formula; symmetry; system; theory; remark; result; measured
scandium oxide (Sc2O3); R-3c; -; r²SCAN; -; bulk modulus B 189 GPa; Sc2O3 (Ia-3): bulk modulus 189 GPa (powder, equation of state)
KLiNb2S6; R3; -; LDA; -; mean atomic volume 23.6 Å³ per atom; -
orthorhombic samarium fluoride; -; -; r2SCAN shifted to the HSE06 gap; -; "RI (long-wavelength limit) 1.58; ε∞ 2.51; n at 589 nm 1.59; long-wavelength refractive-index anisotropy 0.031; optical birefringence at 589 nm 0.032; constringence 98"; SmF3 (phase not stated): refractive index 1.595 (at 589 nm, only one index listed)
Co2 Ni3 Pt2; I4/mmm; -; PET-OMat-S (machine-learned potential); -; bulk modulus B 210 GPa; -
In2 Mg2 S1 Se4; P-3m1; -; HSE06; -; calculated 1L band gap 2.00 eV; -
Bi2 Fe1 Sc3 Zr3; P-62m; -; r²SCAN; -; magnetic moment 0.34 μB per atom; -
Ni2 Pd1 Pt1 Si2; P4mm; point defect Pd_Si^{×} (next to 4 Ni, 4 Pd and 1 Pt), 24-atom cell, from the pure elements; PET-OMat-S (machine-learned potential); -; defect formation enthalpy ΔHf 2.76 eV; -
Rb2TiMoN4; I-4; -; r²SCAN; -; "energy above the hull (EAH) 0.0 meV/atom; E_coh per atom 4.78 eV per atom; ρ 4.16 g cm⁻³"; -
K1 O8 S2 Sm1; P-1; -; r²SCAN; -; "effective electron mass at 12° to the [1−1−1] direction 4.6 m0; effective electron mass along a direction 18° from [010] 6.0 m0; effective electron mass at 23° to the [101] direction 12 m0"; -
As5 Ga1 In6 N2; R3m; -; r²SCAN; -; electronic DOS in a window of about ±0.4 eV centered on the Fermi energy 0.086 states/eV per atom; -
Na2InUBr8; P2/m; -; HSE06; -; calculated Eg (direct) 1.15 eV; -
Ba1 Cu1 Sc1 Te3; Cmcm; -; HSE06 with spin–orbit coupling; -; "c-axis electrical conductivity per relaxation time σ/τ of the undoped material at 300 K 8.8e-06 ×10¹⁸ per Ω m s; c-axis electrical conductivity per relaxation time σ/τ of the undoped material at 600 K 0.0076 ×10¹⁸ per Ω m s; c-axis electrical conductivity per relaxation time σ/τ of the undoped material at 900 K 0.095 ×10¹⁸ per Ω m s"; -
Cl4 Cs2 I2 Mo1; I4/mmm; -; r2SCAN+U+rVV10; -; "electron occupation of the 3p subshell per chlorine atom 5.5; VBM-referenced center of mass of the occupied Cl 3p partial DOS -2.64 eV"; -
Nb1 Ni2 Sc1 Sn2; R3m; at 300 K; r²SCAN; -; "intragrain lattice thermal conductivity along a for a grain size of 100 nm 7.2 W/(m K); lattice contribution to the thermal conductivity along b within one grain of size 100 nm 7.2 W/(m K); lattice contribution to the thermal conductivity along c within one grain of size 100 nm 6.0 W/(m K)"; -
ScPdCuSn; F-43m; -; r²SCAN; -; "reflectivity for light of wavelength 450 nm 39 %; reflectivity for light of wavelength 550 nm 54 %; reflectivity for light of wavelength 633 nm 66 %; reflectivity for light of wavelength 650 nm 66 %"; -
As3 Ge2 Mg2 P1; C2; -; HSE06; -; "calculated Eg (direct) 1.77 eV; ρ 3.89 g cm⁻³; E_hull (compound itself excluded from the hull) 13 meV/atom"; -
Cu3 Ni2; Immm; +2% biaxial strain in the (100) plane; HSE06; -; calculated electronic band gap 0.00 eV; -
potassium perchlorate (KClO4); F-43m; -; HSE06; -; calculated electronic band gap 7.08 eV; KClO4 (Pnma): band gap 6.0 eV (approximate value)
Ba2 O6 Os1 Sr1; I4/m; -; r²SCAN; -; magnetic moment 0.00 μB per atom; -
Fe1 La1 O6 Po1; P-31c; -; r2SCAN+U; -; "principal EFG component Vzz at the La site -6.81 ×10²¹ V/m²; ηQ(La) 0.00; La quadrupolar coupling constant CQ (absolute value) 33.9 MHz; highest nuclear quadrupole resonance frequency of lanthanum 7.27 MHz; principal EFG component Vzz at the Fe site 1.42 ×10²¹ V/m²; ηQ(Fe) 0.01"; -
aluminum nitride (AlN); -; (Hf_Al–Li_Al) defect complex; r²SCAN; -; lowest energy found at a separation of 4.37 Å relative to the nearest-neighbor pair (charge state -1) 0.51 eV; -
Cu3 Si1 Y2; Fmmm; point defect V_Y^{×} (next to 8 Cu and 4 Si), 36-atom cell, from the pure elements; r2SCAN+SOC; doubtful: it includes the strain energy of another functional's geometry; defect formation enthalpy ΔHf 3.89 eV; -
Ag1 Ni1 Y3; C2/m; -; r²SCAN; -; mean atomic volume 24.8 Å³ per atom; -
Ag1 Cd1 O4 V1; Pnma; -; r²SCAN; -; r²SCAN bandgap excluding SOC 2.38 eV; -